Computed values

Formula; Symmetry; System; measured; Functional; Remark; Result
tetragonal Mg2 Pd2 Y1; I4/mmm, #139; at the lattice parameters of Mg2YNi2; -; HSE06; -; average DOS within approximately ±0.2 eV of the Fermi level 0.418 states/eV per atom
cubic Cu1 Pt7; Fm-3m, #225; ε_biax = +1% in the (001) plane; -; LDA; -; average DOS within approximately ±0.2 eV of the Fermi level 1.242 states/eV per atom
Ta4Re; I4/m; -; -; AM05; -; average DOS within approximately ±0.2 eV of the Fermi level 0.798 states/eV per atom
Zr2Ti4GeAs2; Amm2; at 4.5 GPa; -; PBEsol; -; average DOS within approximately ±0.2 eV of the Fermi level 0.585 states/eV per atom
Nb2C; P-3m1; -; -; LDA; -; "average DOS within approximately ±0.2 eV of the Fermi level 0.492 states/eV per atom; Fermi velocity averaged over the Fermi surface 2.896 10⁵ m/s"
rhombohedral MoSe2 (molybdenum(IV) selenide); R-3m, #166; -; -; r²SCAN+rVV10; -; "average DOS within approximately ±0.2 eV of the Fermi level 0.308 states/eV per atom; Fermi velocity averaged over the Fermi surface 3.796 10⁵ m/s"
hexagonal Cd2 Mo1 N4 W1; P-6m2, #187; -; -; revTPSS; -; average DOS within approximately ±0.2 eV of the Fermi level 0.126 states/eV per atom
trigonal Ba1 Rh2 S6; P-31m, #162; -; -; HSE06; -; average DOS within approximately ±0.2 eV of the Fermi level 0.314 states/eV per atom
A15 Nb3Ge; Pm-3n; -1.5% uniaxial strain along [110]; -; r²SCAN+SOC; -; "average DOS within approximately ±0.2 eV of the Fermi level 1.234 states/eV per atom; uniaxial stress σ (positive in tension) -1.628 GPa"
cubic Ag1 Au1 Mg2; Fm-3m, #225; -; -; r2SCAN; -; "average DOS within approximately ±0.2 eV of the Fermi level 0.259 states/eV per atom; Fermi velocity averaged over the Fermi surface 13.16 10⁵ m/s"
cubic Fe (elemental iron); Fm-3m, #225; uniaxial strain ∥ [111]: +1.5%; -; HSE06; -; "average DOS within approximately ±0.2 eV of the Fermi level 0.456 states/eV per atom; spin polarization P close to the Fermi level -61.77 %"
cubic PdTe (palladium monotelluride); F-43m, #216; -; -; HSE06; -; "average DOS within approximately ±0.2 eV of the Fermi level 0.649 states/eV per atom; Fermi velocity averaged over the Fermi surface 9.296 10⁵ m/s; ΔE (vs. P63/mmc phase) 259.6 meV/atom"
hexagonal Co3 Re1; P63/mmc, #194; -; -; r2SCAN; doubtful; "average DOS within approximately ±0.2 eV of the Fermi level 0.823 states/eV per atom; modulus of rigidity (Hill average) 143.3 GPa; polycrystalline Young's modulus (Hill) 367.9 GPa; C11 471.4 GPa; C12 211.6 GPa; C13 149.6 GPa"
Ti3ZnAl; Cmcm; (001) surface, 7.8 Å film; -; HSE12; -; average DOS within approximately ±0.2 eV of the Fermi level 0.654 states/eV per atom
α′-Ag3In (311) surface; -; film thickness 6.2 Å; -; r2SCAN; doubtful; average DOS within approximately ±0.2 eV of the Fermi level 0.374 states/eV per atom
hexagonal Ce1 Cu1 Ge1; P63/mmc, #194; (0001) plane strained biaxially by +1.6%, remaining dimensions unchanged; unstrained Ce1 Cu1 Ge1 (P63/mmc): ordered moment = 1.11 μB (for Ce, 1.5 K, neutron powder diffraction); AM05+SOC; -; "average DOS within approximately ±0.2 eV of the Fermi level 3.075 states/eV per atom; largest atomic spin magnetic moment 0.656 μ_B; largest absolute orbital contribution to an atom's magnetic moment 0.497 μ_B"
Pt3CuAl4; Pmmm; -; -; MS-PBEl; -; average DOS within approximately ±0.2 eV of the Fermi level 0.276 states/eV per atom
orthorhombic Ag1 La2 Mg1; Amm2, #38; at the lattice parameters of Sr2AgMg; -; LDA+U; -; "average DOS within approximately ±0.2 eV of the Fermi level 1.847 states/eV per atom; Fermi velocity averaged over the Fermi surface 1.703 10⁵ m/s"
monoclinic Al3 Pd1; P21/m, #11; -; -; HISS; doubtful: the k-mesh, or the interpolation on it, may be too coarse; average DOS within approximately ±0.2 eV of the Fermi level 0.220 states/eV per atom
rhombohedral Rh3 Te4; R-3m, #166; -; -; OFR2; -; average DOS within approximately ±0.2 eV of the Fermi level 0.772 states/eV per atom
tetragonal N4 V1 Zr4; I4/m, #87; -; -; PBEsol; -; average DOS within approximately ±0.2 eV of the Fermi level 0.396 states/eV per atom
tetragonal Pt4 Sc5 Sn1; P4/mmm, #123; uniaxial strain ∥ [100]: +2.4%; -; vdW-DF-cx; -; average DOS within approximately ±0.2 eV of the Fermi level 0.662 states/eV per atom
cubic Ga3 Y1; Pm-3m, #221; -; -; PBEsol; -; "average DOS within approximately ±0.2 eV of the Fermi level 0.403 states/eV per atom; Fermi velocity averaged over the Fermi surface 7.623 10⁵ m/s; ħω_p (directional average) 7.102 eV; product of resistivity and electron mean free path, averaged over directions 9.170 10⁻¹⁶ Ω m²"
tetragonal Hf4 N4 W1; I4/m, #87; ε_biax = +1.2% in the (100) plane; -; OFR2; -; average DOS within approximately ±0.2 eV of the Fermi level 0.172 states/eV per atom